Simulation summary

| crystal | symmetry | system | experiment | theory | remark | result |
|---|---|---|---|---|---|---|
| Cu1 O6 Se1 Zn2 | C2/c, #15 | - | - | r²SCAN shifted to the HSE06 gap | - | n(0) 1.99; optical permittivity ε_opt 3.98; index of refraction at 589 nm 2.05; double refraction at long wavelengths 0.107; double refraction for 589 nm light 0.125; Abbe value 22 |
| La4YCu5 | P4/mmm | (110) surface, 10.0 Å film | - | HSEsol | - | density of states within about 0.2 eV of the Fermi energy 0.793 states/eV per atom |
| Sn6 Sr1 Y1 | P4/mmm, #123 | - | - | PBEsol+SOC | - | resistivity temperature coefficient α at 300 K 0.34 % per K; specific electrical resistance at 77 K 5.6 μΩ cm; electrical resistivity ρ at 300 K of a 8 nm wire oriented along the most favourable of the three axes 41 μΩ cm; 300 K current-weighted mean free path of conduction electrons 5.4 nm; Drude momentum relaxation time at 300 K 5.6 fs; electronic thermal conductivity from the Wiedemann–Franz law at 300 K 29 W m-1 K-1 |
| PdSO4 (palladous sulfate) | C2/c, #15 | Pd self-interstitial | - | r²SCAN with HSE06 band edges | - | ε(+1/0) − E_v 1.84 eV; E_c − ε(+1/0) 1.31 eV; ε(0/−1) − E_v 2.31 eV; E_c − ε(0/−1) 0.84 eV |
| AgCrS2 (silver chromium disulfide) | R3m, #160 | - | - | GW (G0W0 from r²SCAN) | - | calculated VBM–CBM gap 2.19 eV |
| alpha-krypton(II) fluoride | I4/mmm, #139 | - | - | rev-vdW-DF2 | - | volume 19.0 Å³/atom |
| InBiS2 | C2/m | at 8 GPa | - | TM | - | density of states within about 0.4 eV of the Fermi energy 0.157 states/eV per atom |
| Al1 Au1 Ti1 | F-43m, #216 | 600 K | - | DFT (r2SCAN) | - | phonon frequency below which 50% of the heat is carried 61 1/cm; phonon frequency below which 90% of the heat is carried 214 1/cm |
| Br6 Ge1 Rb1 Sc1 | P312, #149 | - | - | DFT (PBEsol) | - | B_0 13 GPa |
| 3R-CaSi2 | R-3m | electrons | - | r²SCAN+SOC | The undoped crystal's own electrons and holes change the coefficient by 10 μV/K or more up to 10²¹ per cm³ at 300 K, up to 10²¹ at 600 K and up to 10²¹ at 900 K, and the second set's often at heavier doping and lower temperature too. Those values hang on the overlap, and on giving electrons and holes the same relaxation time. r2SCAN can close a real gap | absolute Seebeck coefficient S(T = 600 K) at doping level N = 1e+18 cm⁻³ -53 μV K⁻¹; absolute Seebeck coefficient S(T = 600 K) at doping level N = 1e+19 cm⁻³ -53 μV K⁻¹; absolute Seebeck coefficient S(T = 600 K) at doping level N = 1e+20 cm⁻³ -55 μV K⁻¹; absolute Seebeck coefficient S(T = 600 K) at doping level N = 1e+21 cm⁻³ -59 μV K⁻¹ |
| N3 Os1 Sr3 | P63/m, #176 | - | - | DFT (r2SCAN) | - | Curie–Weiss temperature -132 K |
| Os (0001) on WO3 (001) | - | - | - | r²SCAN+rVV10 | - | separation between the metal and substrate slabs 1.99 Å |
| Se2 Te1 Y2 | Immm, #71 | Y vacancy | - | r²SCAN+rVV10 with HSE06 band edges | - | ZPL energy for electron capture by the -2 charge state 1.16 eV; Franck–Condon relaxation energy on electron trapping by the -2 charge state 0.40 eV; average phonon energy for electron capture in charge state -2 19 meV; lower limit on the Huang–Rhys factor for electron capture by a center of charge -2 20.7; classical nonradiative multiphonon (NMP) barrier for electron capture in charge state -2 0.36 eV; luminescence peak if a centre of charge -2 captures an electron radiatively 0.76 eV |
| MgAu5Ga | P4/mmm | - | - | DFT (r2SCAN) | - | closest Au–Ga contact distance 2.62 Å; nearest-neighbour spacing d(Au–Au) 2.91 Å; closest Mg–Au contact distance 2.91 Å |
| Au3 Ca8 Pd2 | Cmmm, #65 | - | - | DFT (r2SCAN) | - | imaginary dielectric function ε_2 (interband only) at 3 eV 3.1; imaginary dielectric function ε_2 (interband only) at 5 eV 3.9 |
| As4 Cr1 Pt3 Sr2 | P-4m2, #115 | - | - | DFT (r2SCAN) | - | zz component of the Sr electric-field-gradient tensor in its principal axis system 1.04 ×10²¹ V/m²; EFG asymmetry parameter η at the Sr site 0.42; unsigned quadrupole coupling constant (QCC) of Sr 7.68 MHz; highest nuclear quadrupole resonance frequency of strontium 1.26 MHz; zz component of the Cr electric-field-gradient tensor in its principal axis system -1.42 ×10²¹ V/m²; EFG asymmetry parameter η at the Cr site 0.94 |
| Cu1 Sc1 Se3 Sn1 | P21/m, #11 | - | - | r²SCAN shifted to the HSE06 gap | - | n(0) 3.30; optical permittivity ε_opt 10.9; index of refraction at 589 nm 4.05; double refraction at long wavelengths 0.269; double refraction for 589 nm light 0.716; absorption threshold for vertical transitions at α = 1 μm⁻¹ 2.09 eV |
| Hf2 Ir1 Mn3 Ti2 | Pmmm, #47 | -0.8% biaxial strain parallel to (100) | - | DFT (PBEsol) | - | lattice parameter along the a axis 3.094 Å; b-axis length 4.308 Å; c-axis length 8.605 Å; density 11.72 g cm⁻³; avg. NN distance r_NN 2.622 Å; shortest Mn–X distance (X in the first shell) 2.580 Å |
| wurtzite cadmium(II) selenide | P63mc, #186 | Gd replacing Cd | - | r²SCAN+rVV10 with HSE06 band edges | further charges may be stable; 4f levels left out | ε(+1/0) − E_v 1.57 eV; E_c − ε(+1/0) 0.02 eV |
| B1 O8 P1 Th2 | P21/c, #14 | - | volume = 11.22 Å³/atom (diffraction) | DFT (r2SCAN) | - | volume 11.3 Å³/atom |
| rutile molybdenum(IV) oxide | - | -0.75% biaxial strain parallel to (110) | - | TM | - | net magnetization 0.67 μB per atom |
| Ge2 O7 Sr1 Zr1 | C2, #5 | - | - | DFT (r2SCAN) | signs depend on the cell's orientation | second-order non-linear optical coefficient d14 -1.06 pm/V; second-order non-linear optical coefficient d23 1.01 pm/V; second-order non-linear optical coefficient d22 -0.72 pm/V; second-order non-linear optical coefficient d16 -0.54 pm/V |
| Ca2 Ge5 Ir3 | Ibam, #72 | - | - | DFT (r2SCAN) | - | unscreened Drude plasma energy 2.73 eV; smallest principal Drude plasma energy ħω_p 2.60 eV; lowest bulk plasmon energy 16.91 eV; solar absorptance α_s (opaque) 50 %; light transmittance τ_v of a 10 nm layer 32 %; hyperbolic bandwidth 0.00 eV |
| KTl2SbBr6 | R3 | - | - | r²SCAN+rVV10 shifted to the HSE06 gap | - | ordinary refractive index at 589 nm 2.22; RI at 589 nm (along c) 2.18 |